DFT results

Within r²SCAN, Ti3Fe2Rh (P4/mmm) is found to have a TC of 761 K, a mean-field ordering temperature of 939 K and an asymptotic Curie temperature of 939 K. Cs2AgF4 (No. 64) was studied in r²SCAN, where its TC equals 16 K, its mean-field ordering temperature equals 82 K, its asymptotic Curie temperature equals 82 K and its magnon energy bandwidth equals 104 meV. Measurements on it find a Curie temperature of 15 K (roughly, by SQUID magnetometry, on a powder) and a Curie-Weiss temperature of 30 K (from the paramagnetic susceptibility).